Computed values

crystal  space group  case  measured  functional  result
VRuRhZn  #129  -  -  PBEsol, quasi-harmonic to first order, at constant pressure  isobaric heat capacity Cp at room temperature (PBEsol) 94.8 J/(mol K)
2H-AgInO2  #194  -  -  DFT (PBEsol)  lowest q = 0 optical phonon frequency ν_opt (minus sign if imaginary) 28.87 1/cm; average linear thermal expansion coefficient at room temperature 6.381 ×10⁻⁶ K⁻¹; CTE perpendicular to c at room temperature 8.220 ×10⁻⁶ K⁻¹; c-axis coefficient of thermal expansion (CTE) at room temperature 2.702 ×10⁻⁶ K⁻¹; mode-averaged Grüneisen parameter at room temperature 0.968; Cp at room temperature 83.00 J/(mol K)
alpha-Sn  -  -  heat capacity 25.8 J/(mol K) (grey, 298 K), standard entropy 44.14 J/(mol K) (grey, 298 K)  PET-OMAD-S (machine-learned potential)  Cp at room temperature 24.21 J/(mol K); standard entropy at 298.15 K 45.24 J/(mol K)
Na7Lu8CuS16  Cm  element: Cu  -  r²SCAN, harmonic, at constant volume  harmonic phonon specific heat Cph at 298 K using the r2SCAN functional 742 J/(mol K)
NiCo2FeSe8  #2  double counting: fixed, kelvin: 600  -  PBEsol+DMFT at 600 K with a fixed double counting  magnetic-ion PDOS normalized to the total DOS at the poorer DMFT gap edge (0 when the gap is absent or determined by a wide band) 0.0 %; electronic heat capacity coefficient by DMFT 49 mJ/(mol K²)
Sr4LaRh6P6  #229  -  -  a learned potential, quasi-harmonic to first order, at constant pressure, on a structure that the potential relaxed and DFT didn't  MLIP-predicted specific heat at constant pressure at room temperature 401 J/(mol K)
gamma-CsPbCl3  -  -  heat capacity 121.4 J/(mol K) (298 K, pulse transient)  r²SCAN+rVV10, quasi-harmonic to first order, at constant pressure, with the electrons' part, if any  Cp(300 K) from r2SCAN 127.5 J/(mol K)
Sc3SnC  #221  -  -  PET-OMAD-S (machine-learned potential)  average linear thermal expansion coefficient at room temperature 7.901 ×10⁻⁶ K⁻¹; mode-averaged Grüneisen parameter at room temperature 1.233; Cp at room temperature 108.30 J/(mol K); standard entropy at 298.15 K 125.65 J/(mol K)
TmRuGe  Pnma  -  -  PBEsol, harmonic  vibrational contribution to the entropy at T = 298 K from DFT-PBEsol 108.9 J/(mol K); lowest cell-doubling zone-boundary phonon frequency from PBEsol (imaginary frequencies given as negative) 50 1/cm; highest Γ-point phonon frequency without LO-TO splitting (PBEsol) 241 1/cm; ⟨ωph⟩ from PBEsol 147 1/cm; ZPE (PBEsol) 27.3 meV/atom; edge ratio ν_high/ν_low of the lowest-frequency vibrational band gap calculated with PBEsol (1 if no gap opens) 1.1
PtS  #131  -  heat capacity 43.4 J/(mol K) (cooperite (B17), 298 K), standard entropy 55.06 J/(mol K) (298 K)  DFT (PBEsol)  average linear thermal expansion coefficient at room temperature 3.348 ×10⁻⁶ K⁻¹; mode-averaged Grüneisen parameter at room temperature 0.712; Cp at room temperature 43.16 J/(mol K); standard entropy at 298.15 K 56.32 J/(mol K)
La2Zr2O7 pyrochlore  -  -  -  PBEsol, quasi-harmonic to first order, at constant pressure  isobaric heat capacity Cp at room temperature (PBEsol) 229 J/(mol K)
CrB-type NbB  -  -  -  r²SCAN, harmonic, at constant volume  harmonic phonon specific heat Cph at 298 K using the r2SCAN functional 36.4 J/(mol K)